crystal; space group; system; theory; cell volume per atom [Å³/atom]; experiment
PtCoF₆; R3̄; at p = 3 GPa; vdW-DF-cx; 11.2; PtCoF6 (R-3) at ambient pressure: volume 12.46 Å³/atom (diffraction)